1. orthorhombic intermetallic CoPd (Cmcm, No. 63): r²SCAN net magnetization 1.2 μB/atom [observed: CoPd (Fm-3m): saturation moment per atom 1.16 μB (extrapolated to 0 K and infinite field, magnetic induction)]
2. In2VSe4 (P-3m1): r2SCAN+rVV10 net magnetization 0.0 μB/atom
3. orthorhombic intermetallic Co₄NiPt₃ (Immm, No. 71): r²SCAN net magnetization 1.2 μB/atom
4. hexagonal intermetallic CaCo₅ (P6/mmm, No. 191): LDA (VWN) net magnetization 1.3 μB/atom
5. quaternary Heusler MnCoNiSn (F4̄3m, No. 216), ε_biax = -1% in the (001) plane: AM05 net magnetization 1.2 μB/atom [observed: unstrained MnCoNiSn (F-43m): saturation moment per atom 1.2 μB (5 K, magnetisation isotherm to 50 kOe)]
6. cubic intermetallic ScZrCoNi (F4̄3m, No. 216): r²SCAN net magnetization 0.0 μB/atom
7. trigonal barium titanium manganese selenide Ba₂TiMnSe₆ (P3̄m1, No. 164), under biaxial strain of +2.25% in the (0001) plane, other dimensions fixed: r2SCAN+SOC (remark: not the ground state) net magnetization 0.3 μB/atom
8. monoclinic CaMgCrO₄F (C2/c, No. 15): r2SCAN+U net magnetization 0.0 μB/atom